Computed values

crystal  symmetry  system  theory  remark  result  measured
ordered SnSe1.5S0.5  Pm  T = 600 K  r2SCAN+rVV10  -  median group velocity of heat-carrying phonons along the direction of lowest thermal conductivity 1.3 km/s; median lifetime of phonons carrying heat along the worst-conducting direction 35 ps  -
ZrS1.872O0.128  P-3m1  random alloy  r2SCAN+rVV10  -  formation enthalpy -1.90 eV per atom  -
W3As4  C2/m  -  DFT (r2SCAN)  -  electronic density of states N(E_F) with SO coupling 0.45 per eV per atom  -
Ti2CoRuPt2Al2  C222  -  PET-OMat-S (machine-learned potential)  doubtful: it relaxed to a cell whose proportions differ from the given one's by over 8%  polycrystalline shear modulus in the Voigt-Reuss-Hill approximation 73.02 GPa; aggregate Young's modulus Y (VRH) 194.0 GPa; highest zone-center phonon frequency of the computed cell 370.1 cm-1; enthalpy of mixing ΔH_mix from the I-4m2 end members TiCoPtAl and TiRuPtAl 4.321 meV atom⁻¹; Hill-averaged Poisson ratio 0.328; longitudinal wave velocity of the polycrystalline aggregate 5.300 km/s  -
Ac2BrF5  Immm  -  DFT (r2SCAN)  -  m_e* 0.45 m0  -
B2 TiRu  Pm-3m  (100) surface, ending in Ti over Ru  DFT (r2SCAN)  -  WF 3.97 eV  -
Ni2InP  Pmmn  -  DFT (r2SCAN)  -  450 nm reflectance 49 %; 550 nm reflectance 55 %; 633 nm reflectance 55 %; 650 nm reflectance 55 %  -
La2Mg4NiIr  Amm2  -  DFT (r2SCAN)  -  mean Bader basin volume V_Bader of La 26.3 Å^3; mean Bader basin volume V_Bader of Mg 12.1 Å^3; mean Bader basin volume V_Bader of Ni 36.6 Å^3; mean Bader basin volume V_Bader of Ir 43.5 Å^3  -
C12H10N2S2  P2_1  -  r2SCAN+rVV10  -  elastic constant C44 4.4 GPa; elastic constant C55 2.6 GPa; elastic constant C66 12.8 GPa; elastic constant C15 -0.2 GPa; elastic constant C25 -0.2 GPa; elastic constant C35 1.1 GPa  -
CsK2TlCl4  P2/m  -  DFT (PBEsol)  -  atomic volume 33.3 Å³ per atom  -
Na2CuTiO4  C2/c  -  r2SCAN+U  -  net magnetic moment μ 0.00 μ_B/atom  -
ZnAlSbTe  R3m  -  r2SCAN+SOC  -  intrinsic σ/τ along the a axis at 900 K 0.00063 ×10¹⁸ per Ω m s; undoped electrical conductivity over relaxation time along the c axis at 900 K 0.00046 ×10¹⁸ per Ω m s  -
LiYPtSn  F-43m  -  DFT (r2SCAN)  -  energy separation between the two highest valence bands 0.29 eV  -
a-SiO2–La2O3–Al2O3 (75 mol% SiO2, 15 mol% La2O3, 10 mol% Al2O3)  -  -  r2SCAN+rVV10  a learned potential made the glass; this method failed its lab check; its conductivities tend to be low  Allen–Feldman κ at 600 K 0.874 W/mK  -
β-Al1.25In0.5Ga0.25O3/β-Al1.5In0.5O3 interface on a (001) β-Al0.5Ga1.5O3 substrate  -  -  a dielectric-dependent hybrid+SOC  this method failed a lab check: barrier for holes  valence band discontinuity ΔE_v (positive if higher in the first layer) 0.166 eV  -
BaYAgSe3  Cmcm  Fe on Y's site  r2SCAN+rVV10 with HSE06 band edges  -  ZPL (e⁻ capture at q = 0) 1.31 eV; lattice relaxation energy for electron capture by the 0 charge state 0.33 eV; average phonon energy for electron capture in charge state 0 17 meV; Huang–Rhys factor (lower bound) for electron capture in the 0 charge state 20.2; classical CC-diagram barrier to nonradiative electron trapping by a defect of charge 0 0.71 eV; PL band maximum ħω_max for radiative capture of a CBM electron in charge state 0 0.97 eV  -
Zr3Rh4  R-3  -  DFT (r2SCAN)  -  one-dimensional rms displacement of Zr atoms at 298 K 0.092 Å; one-dimensional rms displacement of Rh atoms at 298 K 0.098 Å  -
Ra3MgTaNbO9  P3m1  -  DFT (r2SCAN)  -  absolute value of eQV_zz/h at the tantalum nucleus 205 MHz; highest-frequency Ta NQR line 43.8 MHz; V_zz(Nb) 1.05 ×10²¹ V/m²; EFG asymmetry parameter η at the Nb site 0.00; absolute value of eQV_zz/h at the niobium nucleus 8.12 MHz; highest-frequency Nb NQR line 1.35 MHz  -
In3Al5O12  Ia-3d  -  DFT (r2SCAN)  -  atomic volume 10.3 Å³ per atom  -
bilayer with MoSTe on top of MoTeSe  -  -  r2SCAN+rVV10  -  interlayer binding energy 17.89 meV Å⁻²; vdW gap width 3.70 Å; interlayer dipole step -0.141 eV  -
MnRhSi  P-62m  -  DFT (r2SCAN)  -  V_zz(Mn) -2.16 ×10²¹ V/m²; EFG asymmetry parameter η at the Mn site 0.35; absolute value of eQV_zz/h at the manganese nucleus 17.2 MHz; highest-frequency Mn NQR line 5.04 MHz; V_zz(Rh) -1.40 ×10²¹ V/m²; EFG asymmetry parameter η at the Rh site 0.77  -
Y6C2N  C2/m  -  r2SCAN+rVV10  -  elastic constant C44 31.1 GPa; elastic constant C55 64.0 GPa; elastic constant C66 49.3 GPa; elastic constant C15 -5.2 GPa; elastic constant C25 12.2 GPa; elastic constant C35 12.5 GPa  -
hcp nickel  P6_3/mmc  -  vdW-DF-C09  -  atomic volume 10.5 Å³ per atom  Ni (Fm-3m): volume = 10.94 Å³/atom (diffraction)
RbCr5Se8  C2/m  -  DFT (r2SCAN)  -  shear elastic modulus 31.4 GPa; Young's modulus (Y) 78.3 GPa; Poisson ratio (ν) 0.25; crystal density 5.25 g/cm³; bulk modulus 50.3 GPa; A^U 0.41  -
Ni2RhZn3  Cmmm  -  DFT (r2SCAN)  -  bulk elastic modulus 178 GPa  -
TaRuCo  P6_3/mmc  neutral vacant cobalt site (Va_Co), supercell of 36 atoms  DFT (r2SCAN)  -  near-Fermi-level density of states (DOS, window half-width ≈ 0.4 eV) 0.637 states/eV per atom  -
BaAuSn  P63/mmc  +1.5% biaxial strain in the (11-20) plane  DFT (r2SCAN)  -  lowest zone-centre optic mode frequency (negative when imaginary) 36.16 cm-1  -
Rb2Li3GaS4  Ibam  -  DFT (r2SCAN)  -  formation enthalpy -1.44 eV per atom  -
a-SiO2–ZnO (60 mol% SiO2, 40 mol% ZnO)  -  -  r2SCAN with HSE06's shift  a learned potential made the glass  real part of the refractive index at 633 nm 1.594  -
MgHg2SeTe2  P3m1  -  DFT (LDA)  -  formation enthalpy -0.36 eV per atom  -
Rh2Al2Bi  P2_1/m  -  r2SCAN+rVV10  -  net magnetic moment μ 0.00 μ_B/atom  -
a-Ge47Te22Se31 (at.%)  -  -  r2SCAN+rVV10  a learned potential made the glass  volumetric mass density 5.08 g/cm³  -